PtAl$_{4}$ (space group I4/mmm)
functional: PET-OMAD-S (machine-learned potential)
elastic constant C44: 40.26 GPa
Poisson's ratio (Hill average): 0.320
longitudinal speed of sound in a polycrystal: 4.884 km/s
transverse speed of sound in a polycrystal: 2.514 km/s
elastic Debye temperature: 336.8 K

barium carbonate (space group R3m), +3% uniaxial strain along [0001]
functional: DFT-PBEsol
volume: 15.0 Å³ per atom
expt.: unstrained BaCO3 (Pnma): volume 15.22 Å³/atom (diffraction)

HgZnSeTe (space group Pmm2)
functional: DFT-PBEsol
calculated band gap: 0.00 eV

B1 titanium monocarbide, +3.38% shear strain between [110] and [001]
functional: DFT-PBEsol
lowest optical phonon at the zone centre (negative if imaginary): 521.6 cm⁻¹
electron-phonon coupling constant λ: 0.192
electrons' mean free path at 300 K: 22.52 nm

Heusler HfAu$_{2}$In
functional: DFT (LDA)
formation energy: -0.49 eV per atom

yttrium oxyiodide (space group P4/nmm)
functional: DFT-HSE06
calculated band gap: 4.45 eV

Na2LuInO4 (space group C2/m)
functional: the Wannier-Mott model (on r²SCAN's masses and permittivity)
binding energy of the exciton by the Wannier-Mott model: 0.312 eV
radius of the exciton by the Wannier-Mott model: 6.6 Å

half-Heusler YNiSb, +1.2% biaxial strain in the (001) plane
functional: DFT-PBEsol
lowest optical phonon at the zone centre (negative if imaginary): 163.9 cm⁻¹
mean lattice thermal conductivity at 300 K: 8.419 W/(m K)
lattice thermal conductivity across the c axis at 300 K: 8.130 W/(m K)
lattice thermal conductivity along the c axis at 300 K: 8.999 W/(m K)
mean lattice thermal conductivity at 300 K with a single isotope of each element: 8.623 W/(m K)
expt.: unstrained YNiSb (F-43m): thermal conductivity 2.3 W/(m K) (300 K, lattice part)

WMn$_{2}$P$_{12}$ (space group C2/c)
functional: DFT-r2SCAN
volume: 14.4 Å³ per atom

CsGe$_{2}$Br$_{5}$ (space group Cm)
functional: HSE06+D3
calculated least direct gap: 1.99 eV
density: 4.30 g/cm³
energy above competing phases: 18 meV/atom

B$_{2}$NP (space group P3m1), at 3 GPa
functional: revPBE
volume: 8.9 Å³ per atom

zinc-blende AlAs (space group F-43m), -2.4% biaxial strain in the (110) plane
functional: DFT-PBEsol
remark: doubtful: the result may have an error that comes from the set-up or the analysis
electron effective mass: 0.32 electron masses
expt.: unstrained AlAs (F-43m): electron mass 0.35 m_e (density-of-states, approximate)

MgFeP (space group P4/nmm)
functional: r²SCAN+rVV10
largest atomic moment: 2.80 μB
magnetisation: 0.00 T
size of the spin polarisation at Fermi level: 0.0 %
lead of parallel spins over the best other order: -17 meV per magnetic atom

Zr$_{2}$FeCoSb$_{2}$ (space group P$\bar{4}$m2)
functional: DFT-r2SCAN
density: 7.84 g/cm³
energy above competing phases: 61 meV/atom
cohesive energy: 4.90 eV/atom
states at Fermi level: 0.30 per eV per atom

Ba5SrC12O12N12 (space group R-3)
functional: r²SCAN+rVV10
density: 3.81 g/cm³
energy above competing phases: -4 meV/atom
cohesive energy: 6.11 eV/atom

pyrite iron(II) disulfide
functional: DFT-PBEsol
bulk modulus: 183 GPa
expt.: bulk modulus 147.4 GPa (pyrite, isotropic polycrystalline average)

Pr$_{2}$PtSi$_{3}$ (space group P6/mmm)
functional: r²SCAN+rVV10
highest plasma frequency of any direction: 3.40 eV
difference between the highest and the lowest plasma frequency: 0.04 eV

CuTiSn (space group P6$_{3}$mc)
functional: DFT-PBE
remark: doubtful
density of states within about 0.2 eV of the Fermi level: 0.551 states/eV per atom

Li$_{6}$HgBi (space group R$\bar{3}$m)
functional: r²SCAN+rVV10
magnetic moment: 0.00 μB per atom

silicon-I, at 6 GPa
functional: DFT-PBE
shear modulus (Hill average): 64.37 GPa
Young's modulus (Hill average): 162.4 GPa
elastic constant C11: 177.8 GPa
elastic constant C12: 81.59 GPa
elastic constant C44: 78.21 GPa
expt.: Si (Fd-3m) at ambient pressure: C11 165.8 GPa (single crystal, 300 K); Si (cubic, Fd-3m) at ambient pressure: C12 64 GPa (single crystal, 298 K); Si (diamond, Fd-3m) at ambient pressure: shear modulus 67 GPa (298 K, in the (111) plane), Young's modulus 160 GPa, C44 79.2 GPa (single crystal)

ZrGe$_{3}$O$_{8}$ (space group Cmmm)
functional: DFT-PBE
calculated band gap: 1.90 eV

Ba$_{7}$Rh$_{13}$ (space group P$\bar{3}$m1)
functional: DFT-r2SCAN
magnetic moment: 0.00 μB per atom

MgZnO$_{2}$ (space group P$\bar{6}$m2), +2% biaxial strain in the (0001) plane
functional: PET-MAD-S 1.6 (machine-learned potential)
volume: 11.4 Å³ per atom

BaHf(BO$_{3}$)$_{2}$ (space group P2$_{1}$/m)
functional: DFT-PBE
formation energy: -2.90 eV per atom